First-principles data

Crystal & Space group & System & Functional & Remark & Result & experiment \\
\hline
Cr2 Ni1 O6 Sn1 & R3 & - & r2SCAN & - & volume 10.3 Å³/atom & - \\
Eu(BH4)3 & Fm-3c & - & r2SCAN & - & field gradient Vzz (B) -0.26 ×10²¹ V/m²; field gradient's asymmetry (B) 0.88; quadrupole coupling size (B) 0.253 MHz; highest NQR line (B) 0.142 MHz; field gradient Vzz (H) 1.75 ×10²¹ V/m²; field gradient's asymmetry (H) 0.19 & - \\
Co2 Cr1 Zn1 & P4/mmm & - & r2SCAN & metallic, and in good metals electrons carry most of the heat & bulk over shear modulus 1.81; longitudinal sound speed 5.45 km/s; transverse sound speed 3.07 km/s; mean sound speed 3.42 km/s; Debye temperature 448 K; minimum lattice thermal conductivity 1.2 W/(m K) & - \\
Ni4Au & R-3m & at 8 GPa & HSE06 & doubtful: the cell isn't fully relaxed & calculated band gap 0.00 eV & - \\
C1 Hf6 N5 & R-3 & As_N center (site 1 of 3), 1 of 20 replaced & r2SCAN+SOC & - & density of states within about 0.4 eV of the Fermi level 0.208 states/eV per atom & - \\
S1 Te2 Zr8 & C2/m & - & r2SCAN & - & mean Bader basin volume (Zr) 20.3 Å³; mean Bader basin volume (Te) 30.1 Å³; mean Bader basin volume (S) 22.0 Å³ & - \\
LaOSe & Cmce & - & HSE06 + spin-orbit coupling & - & undoped Seebeck coefficient (a, 900 K) -133 μV/K; undoped Seebeck coefficient (b, 900 K) -116 μV/K; undoped Seebeck coefficient (c, 900 K) -138 μV/K & - \\
Br2 Cl2 Li2 Mn1 & Pmm2 & 2/2 SL & HSE06 & - & largest spin moment on one atom 4.584 μB & - \\
K2 O7 Pa2 Sr1 & I4/mmm & - & r2SCAN shifted to the HSE06 gap & - & onset of direct absorption at 1 per μm 5.60 eV; calculated onset above band gap 0.43 eV; onset of direct absorption at 10 per μm 6.07 eV; direct absorption at 589 nm 0.00 per μm; efficiency of an ideal solar cell 0.5 μm thick by direct absorption 0.0 % & - \\
Al2 Ge1 N4 Zn1 & I-42m & In_Zn center, in equilibrium with the host's decomposition products & r2SCAN with HSE06 band edges & - & formation energy with Fermi level in mid gap 0.86 eV & - \\
Br4 Cd1 Mn1 & P2/m & - & r2SCAN+U+rVV10 & - & energy above hull 3 meV/atom; density 4.84 g/cm³ & - \\
Cu1 Mn1 Pd1 Pt1 & F-43m & - & r2SCAN & - & states at the Fermi level per eV per atom of its element (Mn 3d) 0.17; states at the Fermi level per eV per atom of its element (Pd 4d) 0.12; states at the Fermi level per eV per atom of its element (Pt 5d) 0.13; states at the Fermi level per eV per atom of its element (Cu 3d) 0.091 & - \\
LiH3O2 & C2/m & +1.5% biaxial strain in the (001) plane & HSE06+BSE & - & binding energy of the lowest direct exciton 1.304 eV; energy of the lowest bright exciton 5.698 eV; refractive index at 589 nm with excitons 1.575 & unstrained LiH3O2 (monoclinic, C2/m): refractive index 1.46 (at 589 nm, least principal value, 298 K) \\
NdBi & Fm-3m & - & r2SCAN+rVV10 & - & volume 33.9 Å³/atom & volume 33.14 Å³/atom (diffraction) \\
BaSiN2 & Cmce & C on N's site, site 8e at 0.25 0.4 0.25, in the growth that favours it most & r2SCAN with HSE06 band edges & - & formation energy with Fermi level at valence band top (charge +1) 1.07 eV; formation energy with Fermi level at valence band top (charge 0) 1.68 eV; formation energy with Fermi level at valence band top (charge -1) 3.23 eV & - \\
B2 Co2 Ta1 & I4/mmm & - & r2SCAN & - & formation energy -0.50 eV/atom & - \\
Ru6GaAl5 & Immm & - & r2SCAN & - & electrons per atom (filled shells, Ru 4d) 7.6; band centre from the Fermi level (filled shells, Ru 4d) -2.12 eV; electrons per atom (filled shells, Ga 4s) 0.9; band centre from the Fermi level (filled shells, Ga 4s) -7.50 eV; electrons per atom (filled shells, Ga 4p) 2.1; band centre from the Fermi level (filled shells, Ga 4p) -3.81 eV & - \\
Ag1 Au3 Mg2 Zn10 & Cm & - & r2SCAN & - & density 9.108 g/cm³; mean distance to the nearest neighbour 2.639 Å; lattice constant a 10.40 Å; lattice constant b 8.599 Å; lattice constant c 5.949 Å; β of the conventional cell 106.2 ° & - \\
Am1 K2 O12 P4 & I-4 & - & r2SCAN & - & magnetic moment 0.37 μB/atom & - \\
Co2 Ge2 Hf1 & I4/mmm & - & r2SCAN & - & density of states within about 0.4 eV of the Fermi level 0.592 states/eV per atom; highest zone-centre vibration of the computed cell 350.2 cm⁻¹ & - \\
Cs6Fe2O5 & Cm & - & r2SCAN+U+rVV10 & - & calculated band gap 2.43 eV & - \\
Al3 Ir1 & P6₃/mmc & - & HSE06 + spin-orbit coupling & - & undoped carriers of each sign (300 K) 2.1e+21 per cm³; undoped carriers of each sign (600 K) 2.1e+21 per cm³; undoped carriers of each sign (900 K) 2.1e+21 per cm³ & - \\
Br4 Cl3 S1 Sc3 & P3m1 & - & r2SCAN+rVV10 & - & volume 26.9 Å³/atom & - \\
Na2 Sr1 Te4 Th1 & P2/m & - & r2SCAN + spin-orbit coupling & - & valence spin splitting 0.00 meV; valence spin splitting coefficient α 0.00 eV Å; conduction spin splitting 0.00 meV; conduction spin splitting coefficient α 0.00 eV Å & - \\